Computed values

- Nb2MnSi2 (P4/mbm, No. 127): r²SCAN atomic volume 15 Å3/atom
- Mo2NP (P-6m2): LDA atomic volume 12 Å3/atom
- Si2CSn (Fmm2, No. 42): PET-OMat-S (machine-learned potential) atomic volume 19 Å3/atom
- Na2SnSe2 (Pnma, No. 62): r²SCAN atomic volume 28 Å3/atom
- BAl3As4 (R3m, No. 160): GFN1-xTB (tight binding) atomic volume 20 Å3/atom
- LaPt2Ge2 (I4/mmm, No. 139): r²SCAN atomic volume 20 Å3/atom
- kotulskite (PdTe), (0001) biaxial strain, ε = +1.5%: PBEsol atomic volume 21 Å3/atom [experiment: unstrained PdTe (P63/mmc): volume 21.17 Å³/atom (diffraction)]
- AlB5N5P (P3m1), at 6 GPa: PBE+D3(BJ) atomic volume 9 Å3/atom
- hexagonal YAlO3: optB86b-vdW atomic volume 12 Å3/atom [experiment: volume 12.34 Å³/atom (diffraction)]
- ZrCo2B2 (I4/mmm): r²SCAN atomic volume 10 Å3/atom
- TaWMo2 (Fm-3m, No. 225): PBEsol atomic volume 16 Å3/atom
- Ti3Be2B4C2 (P-3m1, No. 164): r²SCAN atomic volume 8 Å3/atom
- LaAgC (C2/m, No. 12), treated as non-magnetic: r2SCAN+rVV10 atomic volume 20 Å3/atom
- YCuSn (P3m1): r²SCAN atomic volume 22 Å3/atom
- GdNiP (P63/mmc, No. 194): r²SCAN atomic volume 17 Å3/atom
- NbMoSSe3 (P3m1, No. 156): PBE+D3(BJ) atomic volume 20 Å3/atom
- cubic VFeSb: LDA atomic volume 15 Å3/atom
- Th3Co2Si7 (Cmmm, No. 65): r²SCAN atomic volume 18 Å3/atom
- Hg3GaBr4 (P-1, No. 2): r2SCAN+rVV10 atomic volume 30 Å3/atom
- zinc-blende CdS (F-43m): PBEsol atomic volume 25 Å3/atom [experiment: volume 24.81 Å³/atom (diffraction)]
- LaMn2Ni3 (Pmma, No. 51): r²SCAN atomic volume 16 Å3/atom
- CoSbS (P213, No. 198): LDA atomic volume 15 Å3/atom [experiment: CoSbS (Pmn21): volume 17.15 Å³/atom (diffraction)]
- Fe7RhH (I-4m2): r²SCAN atomic volume 11 Å3/atom
- OsAl (Pm-3m, No. 221): LDA atomic volume 13 Å3/atom
- δ-TiH2, (001) biaxial strain, ε = +2%: PBEsol atomic volume 7 Å3/atom [experiment: unstrained TiH2 (Fm-3m): volume 7.25 Å³/atom (diffraction)]
- YH2Cl (R-3m, No. 166): r2SCAN+rVV10 atomic volume 14 Å3/atom
- SrMnO2 (P21/m, No. 11): r2SCAN+U atomic volume 14 Å3/atom
- La2Sn5 (Cmmm): r²SCAN atomic volume 28 Å3/atom [experiment: volume 27.70 Å³/atom (293 K, diffraction)]
- ScC2N3Te (Pmma, No. 51): r2SCAN+rVV10 atomic volume 20 Å3/atom
- NbIrBe (P-62m, No. 189): r²SCAN atomic volume 13 Å3/atom
- ScGaAlN3 (P3m1, No. 156): MACE-MPA-0 (machine-learned potential) atomic volume 10 Å3/atom
- U3P3S (R3c, No. 161): r²SCAN atomic volume 21 Å3/atom